crystal & symmetry & case & expt. & method & result \\
\hline
Sr2Y2Bi2P & I4/mmm & - & - & r2SCAN+rVV10 & hull distance 110 meV atom⁻¹; E_coh per atom 4.23 eV atom⁻¹; density of states at the Fermi energy 0.61 per eV per atom; Sommerfeld parameter γ from the bare DOS at EF 10.15 mJ/(mol K²); density 5.67 g/cm3; ΔEf with SOC -1.183 eV atom⁻¹ \\
Ti2Co & Fd-3m & - & Sommerfeld coefficient 5.85 mJ/(mol K²) (by heat capacity, on a single crystal) & r2SCAN & hull distance 65 meV atom⁻¹; E_coh per atom 4.91 eV atom⁻¹; density of states at the Fermi energy 0.93 per eV per atom; Sommerfeld parameter γ from the bare DOS at EF 6.60 mJ/(mol K²); density 5.86 g/cm3 \\
K2ScUSe4 & P2/m & - & - & r2SCAN+rVV10 & hull distance 20 meV atom⁻¹; E_coh per atom 4.60 eV atom⁻¹; density of states at the Fermi energy 0.07 per eV per atom; Sommerfeld parameter γ from the bare DOS at EF 1.28 mJ/(mol K²); density 5.01 g/cm3; ΔEf with SOC -1.730 eV atom⁻¹ \\
Ti4NiGaN2 & P-6m2 & - & - & r2SCAN & hull distance 102 meV atom⁻¹; E_coh per atom 5.67 eV atom⁻¹; density of states at the Fermi energy 0.62 per eV per atom; Sommerfeld parameter γ from the bare DOS at EF 11.60 mJ/(mol K²); density 5.85 g/cm3 \\
La6Ru2Ag & C2/m & - & - & r2SCAN & hull distance 13 meV atom⁻¹; E_coh per atom 4.62 eV atom⁻¹; density of states at the Fermi energy 0.72 per eV per atom; Sommerfeld parameter γ from the bare DOS at EF 15.30 mJ/(mol K²); density 7.49 g/cm3 \\
V2AuGe & I4/mmm & - & - & PET-OMat, harmonic, at constant volume, on a structure that the potential relaxed and DFT didn't & harmonic heat capacity at 298 K by a learned potential 94.0 J/(mol K) \\
SrPtSb-type BaPtAs & - & - & - & r2SCAN+rVV10 & hull distance 23 meV atom⁻¹; E_coh per atom 4.93 eV atom⁻¹; density of states at the Fermi energy 0.55 per eV per atom; Sommerfeld parameter γ from the bare DOS at EF 3.90 mJ/(mol K²); density 8.79 g/cm3; ΔEf with SOC -1.098 eV atom⁻¹ \\
epsilon-InSe & - & - & InSe (phase not stated): heat capacity 49.75 J/(mol K) (298.15 K) & r2SCAN+rVV10 & molar heat capacity at constant volume at 50 K 21.0 J/(mol K); molar heat capacity at constant volume at 100 K 36.4 J/(mol K); molar heat capacity at constant volume at 200 K 45.6 J/(mol K); molar heat capacity at constant volume at 298 K 47.8 J/(mol K); molar heat capacity at constant volume at 600 K 49.4 J/(mol K); molar heat capacity at constant volume at 1000 K 49.8 J/(mol K) \\
TiTa2Mo & Immm & - & - & PBEsol+DMFT & Sommerfeld coefficient γ 10.900 mJ/(mol K²) \\
MgPdPt & P6_3/mmc & - & - & r2SCAN & hull distance 57 meV atom⁻¹; E_coh per atom 4.43 eV atom⁻¹; density of states at the Fermi energy 0.56 per eV per atom; Sommerfeld parameter γ from the bare DOS at EF 3.96 mJ/(mol K²); density 11.75 g/cm3; ΔEf with SOC -0.578 eV atom⁻¹ \\
B2 PdIn & - & - & - & r2SCAN & 50 K vibrational entropy 15.8 J/(mol K); 100 K vibrational entropy 39.6 J/(mol K); 200 K vibrational entropy 70.6 J/(mol K); 298 K vibrational entropy 89.8 J/(mol K); 600 K vibrational entropy 124.2 J/(mol K); 1000 K vibrational entropy 149.6 J/(mol K) \\
Ca2MnNi4As3 & P-4m2 & - & - & r2SCAN & hull distance 57 meV atom⁻¹; E_coh per atom 4.12 eV atom⁻¹; density of states at the Fermi energy 0.54 per eV per atom; Sommerfeld parameter γ from the bare DOS at EF 12.8 mJ/(mol K²); density 6.19 g/cm3 \\
GeAs2 & Pa-3 & - & - & PBEsol & lowest optical-branch frequency at the BZ center (negative for an imaginary mode) 55.51 1/cm; orientation-averaged linear thermal expansion coefficient αL(300 K) 13.41 ×10⁻⁶ K⁻¹; macroscopic Grüneisen parameter at 300 K 1.425; molar heat capacity at constant pressure and 300 K 73.59 J/(mol K); entropy (298.15 K) 114.27 J/(mol K) \\
RuCo2CuAl4 & I4/mmm & (100) surface, 3.9-Å-thick slab & - & PBEsol+DMFT & Sommerfeld coefficient γ 70.176 mJ/(mol K²) \\
ordered Mo0.5W0.5O2 & P-42_1m & - & - & PBEsol+DMFT & Sommerfeld coefficient γ 1.470 mJ/(mol K²) \\
Mn2Co2Al7 & C2/m & (001) in-plane biaxial strain of -2% & - & PBEsol+DMFT & Sommerfeld coefficient γ 66.69 mJ/(mol K²) \\